With DFT-r2SCAN, we obtain for cubic SrSeF6 (Fm-3m) a cell volume per atom of 20.6 Å³/atom.
Calculations on MgMnGa4Se8 (C2) with r²SCAN+rVV10 yield a cell volume per atom of 24.9 Å³/atom.
With r²SCAN+U, we obtain for triclinic V4O5(PO4)2 (P1) a cell volume per atom of 10.6 Å³/atom.
Calculations on YNiAl (P-62m) with rVV10 yield a cell volume per atom of 18.4 Å³/atom.
With DFT-r2SCAN, we obtain for hexagonal LiSrP (P-6m2) a cell volume per atom of 22.5 Å³/atom.
With DFT-PBEsol, we obtain for orthorhombic TaRu2Al6 (Fmmm) a cell volume per atom of 14.7 Å³/atom.
Calculations on trigonal In3Al3NP5 (P3m1) with HISS yield a cell volume per atom of 20.9 Å³/atom.
With DFT-r2SCAN, we obtain for monoclinic Na2PaNpO6 (P21/c) a cell volume per atom of 14.2 Å³/atom.
Calculations on monoclinic CdZn2HgSeTe3 (Cm) ((001)-plane biaxial strain: -1%) with r²SCAN+D3(BJ) yield a cell volume per atom of 29.5 Å³/atom.
With DFT-r2SCAN, we obtain for tetragonal Li2BeSnTe4 (I-4) a cell volume per atom of 29.8 Å³/atom.
Calculations on tetragonal SrPuGe (P4/nmm) with DFT-r2SCAN yield a cell volume per atom of 29.4 Å³/atom.
With DFT-r2SCAN, we obtain for XA-type Fe2NiAl a cell volume per atom of 11.6 Å³/atom.
With DFT-HSE06, we obtain for orthorhombic Ta4Pd5Au (Cmmm) a cell volume per atom of 16.1 Å³/atom.
With DFT-PBEsol, we obtain for La2Cu2GeGa (P-6m2) a cell volume per atom of 21.5 Å³/atom.
With r²SCAN+rVV10, we obtain for tetragonal Li2Ga3AlAs2Te4 (P-4m2) a cell volume per atom of 26.8 Å³/atom.
In the lab, TiPt (Pm-3m) shows a volume of 16.26 Å³/atom (diffraction). Calculations on B19 TiPt with DFT (LDA) yield a cell volume per atom of 14.8 Å³/atom.
With r²SCAN+rVV10, we obtain for triclinic RhVS4 (P-1) a cell volume per atom of 16.8 Å³/atom.
Calculations on cubic ordered AlSb0.125As0.875 (F-43m) with DFT-r2SCAN yield a cell volume per atom of 23.7 Å³/atom.
Calculations on hexagonal LaLuO3 (P-6m2) with WC yield a cell volume per atom of 19.7 Å³/atom.
Calculations on Sr3Zn4Si2 (C2/m) (+2.25% biaxial strain in the (001) plane) with DFT-r2SCAN yield a cell volume per atom of 25.0 Å³/atom.
With DFT-r2SCAN, we obtain for hexagonal Hf2SiC (P63/mmc) a cell volume per atom of 15.4 Å³/atom.
With DFT-r2SCAN, we obtain for SrFeIrO6 (P312) a cell volume per atom of 13.1 Å³/atom.
Experimentally, Ag4GeO4 (P-1) has a volume of 14.52 Å³/atom (diffraction). Calculations on triclinic Ag4GeO4 (P-1) with DFT-r2SCAN yield a cell volume per atom of 14.6 Å³/atom.
Calculations on orthorhombic CsAg5S3 (Pmma) with DFT-r2SCAN yield a cell volume per atom of 24.0 Å³/atom.
With r²SCAN+U, we obtain for monoclinic Sr9Cu6Hf7O20S6 (P2/m) a cell volume per atom of 15.5 Å³/atom.
With DFT-r2SCAN, we obtain for MnRuSi2 (Pmma) a cell volume per atom of 11.6 Å³/atom.
With DFT-r2SCAN, we obtain for orthorhombic ordered Hf0.5Zr0.5Si (Amm2) a cell volume per atom of 17.2 Å³/atom.
Calculations on monoclinic Ca8RhZn2 (C2/m) with DFT-r2SCAN yield a cell volume per atom of 30.4 Å³/atom.
Calculations on monoclinic ordered Ta2In0.5Ga0.5 (C2/m) with CHGNet 0.3.0 (machine-learned potential) (remark: doubtful: it relaxed to a cell whose proportions differ from the given one's by over 8%) yield a cell volume per atom of 18.2 Å³/atom.
With HSEsol, we obtain for tetragonal SrRu2Ge2 (I4/mmm) a cell volume per atom of 18.6 Å³/atom.
With DFT-r2SCAN, we obtain for YBe2VN4 (I-42m) a cell volume per atom of 10.1 Å³/atom.
Calculations on a random substitutional alloy of MgSi0.875Ge0.125P2 (I-42d) with DFT-r2SCAN yield a cell volume per atom of 21.0 Å³/atom.